Calculated properties

| formula | space group | case | observed | theory | remark | result |
|---|---|---|---|---|---|---|
| ordered Ga0.25Al0.75As | Cm | - | Ga0.25Al0.75As (alloy, F-43m): band gap = 2.0 eV (300 K, indirect, Schottky barrier photoresponse) | PBEsol | - | calculated maximum gap around the Fermi energy 1.320 eV; calculated gap between the highest occupied and lowest unoccupied levels 1.320 eV |
| Ga2SiSe | I-42d | arsenic replacing selenium, 1 out of 16 | - | LDA | - | calculated maximum gap around the Fermi energy 0.766 eV; calculated gap between the highest occupied and lowest unoccupied levels 0.000 eV |
| BaMgF4 | Cmc21 | Zn substituting for Mg, 1 in 4 | undoped BaMgF4 (Cmc21): optical gap = 9.5 eV (absorption onset from transmission and excitation spectra) | r2SCANh | - | calculated maximum gap around the Fermi energy 7.949 eV; calculated gap between the highest occupied and lowest unoccupied levels 7.949 eV |
| Y3NiAlS7 | P63 | Cl substituting for S (site 3 of 3), 1 in 14 | - | HSE06 | doubtful | calculated maximum gap around the Fermi energy 1.405 eV |
| Zn5S2SeTe2 | R3m | neutral sulfur monovacancy (site 2 of 2), simulation box of 40 atoms | - | r2SCAN | - | calculated maximum gap around the Fermi energy 0.487 eV; calculated gap between the highest occupied and lowest unoccupied levels 0.487 eV |
| AgCoF4 | Cmmm | zinc replacing cobalt, 1 out of 4 | - | r2SCANh | not the ground state; doubtful | calculated maximum gap around the Fermi energy 0.478 eV |
| hexagonal magnesium boronitride | - | selenium replacing boron, 12.5% Se-doped | - | B3LYP | doubtful | calculated maximum gap around the Fermi energy 1.819 eV |
| ordered Mg0.5Hg0.5Se | P1 | gold replacing mercury (site 2 of 2), 12.5% Au-doped | - | DSH | - | calculated maximum gap around the Fermi energy 1.353 eV; calculated gap between the highest occupied and lowest unoccupied levels 1.353 eV; total magnetic moment per cell 1 μB; largest local magnetic moment (spin contribution) 0.335 μB |